First-principles data

crystal & space group & case & functional & remark & calculated band gap [eV] & measured \\
\hline
Ba$_2$AlNbO$_6$ & Fm$\bar{3}$m, cubic & - & QSGW & - & 5.67 & - \\
Bi$_2$STeF$_2$ & P3m1, trigonal & - & DD-RSH-CAM & - & 2.05 & - \\
Ca$_5$Zr$_3$F$_{22}$ & P2$_1$2$_1$2, orthorhombic & - & hybrid DFT (HSE06) & - & 7.78 & - \\
Co3FeSe4S4 & C2/m & - & hybrid DFT (HSE06) & - & 0.00 & - \\
LiMoO$_2$(PO$_4$) & Pbcn, orthorhombic & - & hybrid DFT (HSE06) & - & 4.04 & - \\
Sr$_4$AsSe$_2$Cl & I4/mmm, tetragonal & - & r2SCAN+rVV10 & - & 1.48 & - \\
CaFeSn$_2$O$_6$ & P4$_2$/nmc, tetragonal & - & hybrid DFT (HSE06) & - & 1.44 & - \\
YbNi$_2$F$_8$ & C2, monoclinic & - & hybrid DFT (HSE06) & - & 2.02 & - \\
K$_2$PbI$_4$ & C2/m, monoclinic & on the lattice of Rb2PbI4 & DFT (LDA) & - & 2.21 & - \\
C & Fd$\bar{3}$m, cubic & - & dielectric-dependent hybrid r2SCAN & - & 5.59 & band gap = 5.5 eV (diamond) \\
SnGeTe2 & Pm & - & DFT (LDA) & doubtful & 0.00 & - \\
CuPt-ordered InGaP2 & R3m & - & hybrid DFT (HSE06) & - & 1.49 & band gap = 1.85 eV (CuPt-ordered, 298 K, ordered alloy, smallest gap observed) \\
GaBr$_2$ & C2/m, monoclinic & at 1.5 GPa & SOGGA11 & - & 2.88 & - \\
Sr$_2$CuNpS$_5$ & Cmc2$_1$, orthorhombic & - & hybrid DFT (HSE06) & - & 0.60 & - \\
Nb2Ru2SbAs & Pm & - & hybrid DFT (HSE06) & - & 0.94 & - \\
BaZnAl3 & I4mm & - & DFT (r2SCAN) & - & 0.00 & - \\
C3H6S & P21/c & - & HSE06+D3(BJ) & - & 3.06 & - \\
SrPdAuAsBi & P4/nmm, tetragonal & - & DFT (r2SCAN) & - & 0.00 & - \\
HfAu$_4$Zn & Cmmm, orthorhombic & - & rMS-RPBEl & - & 0.00 & - \\
L10 PdZn & P4/mmm, tetragonal & - & DFT (r2SCAN) & - & 0.00 & - \\
AlIn3P3Sb & Pm & -1.2% uniaxial strain along [100] & hybrid DFT (HSE06) & - & 0.95 & - \\
Ag3AlTe4 & I-42m & - & r2SCAN+rVV10 & - & 0.00 & - \\
Na$_2$(SH)I & P2$_1$/m, monoclinic & - & hybrid DFT (HSE06) & - & 4.53 & - \\
Nb5CrRu4 & P4/mmm & - & DFT (r2SCAN) & - & 0.00 & - \\
SrLaCuTeS$_2$ & Cmcm, orthorhombic & - & hybrid DFT (HSE06) & - & 1.70 & - \\
La2Cs2SeSTe2 & Pm, #6 & - & r2SCAN+D4 & - & 1.98 & - \\
Sr(OH)Cl & P6$_3$mc, hexagonal & - & GW (G₀W₀@r2SCAN) & - & 8.13 & - \\
TiSiC$_2$ & P6$_3$mc, hexagonal & +3.6% shear strain between [0001] and [11-20] & DFT (r2SCAN) & - & 1.28 & - \\
thortveitite-type In$_2$Ge$_2$O$_7$ & C2/m, monoclinic & - & hybrid DFT (HSE06) & - & 3.89 & band gap = 4.43 eV \\
Cs$_2$LiTlBi$_2$ & Ibam, orthorhombic & - & hybrid DFT (HSE06) & - & 0.12 & - \\
WCd$_8$Ge$_7$P$_{16}$ & I$\bar{4}$, tetragonal & - & r2SCANh & - & 0.63 & - \\
Ta$_3$TiRh$_4$ & I4/mmm, tetragonal & - & r2SCAN+rVV10 & - & 0.00 & - \\